In experiments on TiB2 (P6/mmm), the resistivity is 6.7 μΩ cm (single crystal, 298 K, 16.5 and 90 deg to growth axis). We ran r²SCAN on AlB2-type TiB2 and found that its resistivity at 300 K is 6.9 μΩ cm.
Measurements on unstrained TiC (NaCl type, Fm-3m) find a resistivity of 50 μΩ cm. When rock-salt TiC (Fm-3m) (-0.8% biaxial strain in the (001) plane) is calculated with r²SCAN, the resistivity at 300 K is 11.2 μΩ cm.
We ran GGA-PBEsol on ThPd3 intermetallic (Pm-3m) and found that its resistivity at 300 K is 22.6 μΩ cm.
We ran GGA-PBEsol on Pt3Ir (P-6m2) and found that its resistivity at 300 K is 21.5 μΩ cm.
When LaNi2B2C (I4/mmm) is calculated with GGA-PBEsol, the resistivity at 300 K is 14.8 μΩ cm.
We ran GGA-PBEsol on the scandium yttrium nitride Sc3YN (Pm-3m) (remark: doubtful) and found that its resistivity at 300 K is 101.5 μΩ cm.
In the lab, Zn (P63/mmc) shows a resistivity of 6.1 μΩ cm (293 K, commercial zinc, about 0.1% Pb). When hcp Zn (P63/mmc) is calculated with r²SCAN, the resistivity at 300 K is 6.2 μΩ cm.
In experiments on unstrained In (tetragonal, In type, I4/mmm), the resistivity is 8 μΩ cm. When In (I4/mmm) (uniaxial strain ∥ [100]: +2.4%, transverse dimensions constant) is calculated with GGA-PBEsol, the resistivity at 300 K is 9.2 μΩ cm.
We ran GGA-PBEsol on D022 NbGa3 (+0.75% isotropic strain within the (001) plane) and found that its resistivity at 300 K is 24.7 μΩ cm.
As measured, CaSi (Cmcm) has a resistivity of 61.8 μΩ cm (CrB type, 300 K, four-point van der Pauw). When CrB-type CaSi (Cmcm) is calculated with GGA-PBEsol, the resistivity at 300 K is 32.4 μΩ cm.
We ran r²SCAN on the scandium copper hydride ScCuH (P4/nmm) and found that its resistivity at 300 K is 15.8 μΩ cm.
Measurements on unstrained Y2C (R-3m) find a resistivity of 446 μΩ cm (293 K). When Y2C (R-3m) (+3% uniaxial strain along [0001], other dimensions held) is calculated with GGA-PBEsol, the resistivity at 300 K is 43.4 μΩ cm.